Simulation summary

LDA predicts that Ba2 I1 P1 (space group R-3m) has a stiffness matrix element C13 of 23.38 GPa, a stiffness matrix element C33 of 45.73 GPa, a stiffness matrix element C44 of 21.64 GPa, a Voigt-Reuss-Hill Poisson ratio ν_VRH of 0.276, an isotropic aggregate V_P of 3.388 km s⁻¹ and a polycrystalline shear wave velocity of 1.885 km s⁻¹.

PBEsol gives Mg2 O3 Zn1 (space group I4/mmm) (+2.25% biaxial strain in the (001) plane) a stiffness matrix element C13 of 109.6 GPa, a stiffness matrix element C33 of 311.6 GPa, a stiffness matrix element C44 of 121.1 GPa, an energy difference ΔE with respect to the unstrained lattice of 7.525 meV/atom, a direction-averaged in-plane stress σ_ip (positive for tension) of 5.844 GPa and a Voigt-Reuss-Hill Poisson ratio ν_VRH of 0.234.

PBEsol predicts that GaBAsSb (space group R3m) has a stiffness matrix element C13 of 33.66 GPa, a stiffness matrix element C33 of 192.3 GPa, a stiffness matrix element C44 of 48.89 GPa, a Voigt-Reuss-Hill Poisson ratio ν_VRH of 0.216, a Vickers hardness predicted by an empirical model of 8.800 GPa and an isotropic aggregate V_P of 5.321 km s⁻¹.

r2SCAN predicts that TiMo2 (space group I4/mmm) has a stiffness matrix element C13 of 121.6 GPa, a stiffness matrix element C33 of 337.0 GPa, a stiffness matrix element C44 of 70.36 GPa, a polarization-averaged intraband plasma energy of 6.144 eV, a free-carrier plasma energy in the ab plane of 6.866 eV and a ħω_p,c of 4.356 eV.

PBEsol gives NiRhAl2 (space group P4/mmm) a stiffness matrix element C13 of 160.9 GPa, a stiffness matrix element C33 of 246.2 GPa, a stiffness matrix element C44 of 122.9 GPa, a Voigt-Reuss-Hill Poisson ratio ν_VRH of 0.304, an isotropic aggregate V_P of 6.521 km s⁻¹ and a polycrystalline shear wave velocity of 3.460 km s⁻¹.

PBEsol gives Al2 As1 In1 P2 (space group I-4m2) a stiffness matrix element C13 of 57.78 GPa, a stiffness matrix element C33 of 108.1 GPa, a stiffness matrix element C44 of 50.68 GPa, a Voigt-Reuss-Hill Poisson ratio ν_VRH of 0.280, a Vickers hardness predicted by an empirical model of 5.852 GPa and an isotropic aggregate V_P of 5.848 km s⁻¹.

r2SCAN predicts that TiCuAl2 (space group P4/mmm) has a stiffness matrix element C13 of 87.70 GPa, a stiffness matrix element C33 of 197.5 GPa, a stiffness matrix element C44 of 105.8 GPa, a polarization-averaged intraband plasma energy of 4.685 eV, a free-carrier plasma energy in the ab plane of 4.410 eV and a ħω_p,c of 5.191 eV.

PBEsol predicts that BeZn2S3 (space group P3m1) has a stiffness matrix element C13 of 48.38 GPa, a stiffness matrix element C33 of 167.3 GPa, a stiffness matrix element C44 of 35.81 GPa, a Voigt-Reuss-Hill Poisson ratio ν_VRH of 0.293, an isotropic aggregate V_P of 6.069 km s⁻¹ and a polycrystalline shear wave velocity of 3.285 km s⁻¹.

PBEsol predicts that wurtzite CdS has a stiffness matrix element C13 of 45.39 GPa, a stiffness matrix element C33 of 95.71 GPa, a stiffness matrix element C44 of 15.01 GPa, a Voigt-Reuss-Hill Poisson ratio ν_VRH of 0.371, an isotropic aggregate V_P of 4.188 km s⁻¹ and a polycrystalline shear wave velocity of 1.893 km s⁻¹. As measured, CdS (P63mc) has a C13 of 51 GPa, a C33 of 91.83 GPa (hexagonal, single crystal, 298 K), a C44 of 14.7 GPa (hexagonal, single crystal, 293 K, ultrasonic), a Poisson's ratio of 0.38, a longitudinal speed of sound of 4.24 km/s (wurtzite) and a transverse speed of sound of 1.79 km/s.

PBEsol gives NbRuPtAl (space group P4mm) a stiffness matrix element C13 of 199.6 GPa, a stiffness matrix element C33 of 311.4 GPa, a stiffness matrix element C44 of 120.8 GPa, a polarization-averaged intraband plasma energy of 5.155 eV, a free-carrier plasma energy in the ab plane of 5.124 eV and a ħω_p,c of 5.218 eV.

PBEsol predicts that hcp Lu (at 0.5 GPa) has a stiffness matrix element C13 of 25.12 GPa, a stiffness matrix element C33 of 105.0 GPa, a stiffness matrix element C44 of 35.09 GPa, a Voigt-Reuss-Hill Poisson ratio ν_VRH of 0.219, an isotropic aggregate V_P of 3.080 km s⁻¹ and a polycrystalline shear wave velocity of 1.847 km s⁻¹. In experiments on Lu (P63/mmc) at ambient pressure, the C13 is 28 GPa (single crystal), the C33 is 80.9 GPa (single crystal), the C44 is 26.79 GPa (single crystal, ultrasonic), the longitudinal speed of sound is 2.765 km/s (293 K) and the transverse speed of sound is 1.574 km/s (293 K). In experiments on Lu (hcp, P63/mmc) at ambient pressure, the Poisson's ratio is 0.261 (300 K).

PBEsol predicts that Cd1 S2 Zn1 (space group P-4m2) has a stiffness matrix element C13 of 59.94 GPa, a stiffness matrix element C33 of 91.38 GPa, a stiffness matrix element C44 of 33.99 GPa, a Voigt-Reuss-Hill Poisson ratio ν_VRH of 0.343, an isotropic aggregate V_P of 4.702 km s⁻¹ and a polycrystalline shear wave velocity of 2.299 km s⁻¹.

PBEsol gives H1 N1 Pb2 (space group R-3m) a stiffness matrix element C13 of 39.83 GPa, a stiffness matrix element C33 of 80.30 GPa, a stiffness matrix element C44 of 28.36 GPa, a Voigt-Reuss-Hill Poisson ratio ν_VRH of 0.292, an isotropic aggregate V_P of 3.001 km s⁻¹ and a polycrystalline shear wave velocity of 1.627 km s⁻¹.

PBEsol gives Ga3 Ta1 (space group I4/mmm) a stiffness matrix element C13 of 72.55 GPa, a stiffness matrix element C33 of 264.3 GPa, a stiffness matrix element C44 of 77.16 GPa, a Voigt-Reuss-Hill Poisson ratio ν_VRH of 0.246, an isotropic aggregate V_P of 4.951 km s⁻¹ and a polycrystalline shear wave velocity of 2.873 km s⁻¹.

PBEsol predicts that TiTaRhAl (space group P4mm) has a stiffness matrix element C13 of 119.6 GPa, a stiffness matrix element C33 of 218.8 GPa, a stiffness matrix element C44 of 113.5 GPa, a polarization-averaged intraband plasma energy of 3.563 eV, a free-carrier plasma energy in the ab plane of 3.809 eV and a ħω_p,c of 3.011 eV.

PBEsol gives Be1 S2 Zn1 (space group P-4m2) (-2.4% uniaxial strain along [001]) a stiffness matrix element C13 of 72.87 GPa, a stiffness matrix element C33 of 129.0 GPa, a stiffness matrix element C44 of 61.87 GPa, an energy difference ΔE with respect to the unstrained lattice of 2.705 meV/atom, a stress along the uniaxial loading direction (positive for tension) of -1.974 GPa and a Voigt-Reuss-Hill Poisson ratio ν_VRH of 0.282.

PBEsol predicts that hexagonal La2O2S (space group P-3m1) (at 16 GPa) has a stiffness matrix element C13 of 133.3 GPa, a stiffness matrix element C33 of 230.1 GPa, a stiffness matrix element C44 of 91.06 GPa, a Voigt-Reuss-Hill Poisson ratio ν_VRH of 0.339, an isotropic aggregate V_P of 6.246 km s⁻¹ and a polycrystalline shear wave velocity of 3.084 km s⁻¹.

PBEsol gives Hf1 Nb1 Si2 (space group P4/mmm) a stiffness matrix element C13 of 40.62 GPa, a stiffness matrix element C33 of 343.3 GPa, a stiffness matrix element C44 of 22.40 GPa, a polarization-averaged intraband plasma energy of 4.410 eV, a free-carrier plasma energy in the ab plane of 4.246 eV and a ħω_p,c of 4.721 eV.

PBE predicts that hcp Zr has a stiffness matrix element C13 of 66.10 GPa, a stiffness matrix element C33 of 165.5 GPa, a stiffness matrix element C44 of 26.08 GPa, a Voigt-Reuss-Hill Poisson ratio ν_VRH of 0.340, an isotropic aggregate V_P of 4.628 km s⁻¹ and a polycrystalline shear wave velocity of 2.279 km s⁻¹. In the lab, Zr (P63/mmc) shows a C13 of 65 GPa (hexagonal, single crystal, 298 K), a C33 of 164.8 GPa (single crystal, ultrasonic), a C44 of 32 GPa (hexagonal, single crystal, 293 K), a Poisson's ratio of 0.35 (α (hcp), 298 K), a longitudinal speed of sound of 4.65 km/s (polycrystal, 293 K) and a transverse speed of sound of 2.25 km/s (polycrystal, 293 K).

PBEsol gives Al2 Cu1 Ru1 (space group P4/mmm) a stiffness matrix element C13 of 125.0 GPa, a stiffness matrix element C33 of 255.1 GPa, a stiffness matrix element C44 of 108.7 GPa, a polarization-averaged intraband plasma energy of 5.592 eV, a free-carrier plasma energy in the ab plane of 5.868 eV and a ħω_p,c of 4.996 eV.

PBEsol gives Cd1 Hg1 Mg1 S3 (space group P3m1) a stiffness matrix element C13 of 42.13 GPa, a stiffness matrix element C33 of 91.58 GPa, a stiffness matrix element C44 of 14.60 GPa, a Voigt-Reuss-Hill Poisson ratio ν_VRH of 0.370, an isotropic aggregate V_P of 4.078 km s⁻¹ and a polycrystalline shear wave velocity of 1.850 km s⁻¹.

LDA gives epsilon-HfH2 a stiffness matrix element C13 of 132.8 GPa, a stiffness matrix element C33 of 187.6 GPa, a stiffness matrix element C44 of 44.53 GPa, a Voigt-Reuss-Hill Poisson ratio ν_VRH of 0.393, an isotropic aggregate V_P of 4.217 km s⁻¹ and a polycrystalline shear wave velocity of 1.768 km s⁻¹.

PBEsol+D3 predicts that As1 Ca2 Cl1 (space group R-3m) has a stiffness matrix element C13 of 25.80 GPa, a stiffness matrix element C33 of 49.59 GPa, a stiffness matrix element C44 of 26.55 GPa, a Voigt-Reuss-Hill Poisson ratio ν_VRH of 0.244, an isotropic aggregate V_P of 4.759 km s⁻¹ and a polycrystalline shear wave velocity of 2.770 km s⁻¹.